## Mo3S3Sb (space group R-3)
derived from a Pourbaix diagram (r2SCAN+rVV10, with tabulated energies of ions and oxides) results
largest driving force per Mo atom to decompose in water at pH 0 from −0.2 to 0.2 V: 1.22 eV

## Mo3Te3Tl (space group P63/m)
derived from a Pourbaix diagram (r2SCAN, with tabulated energies of ions and oxides) results
largest driving force per Mo atom to decompose in water at pH 0 from −0.2 to 0.2 V: 1.32 eV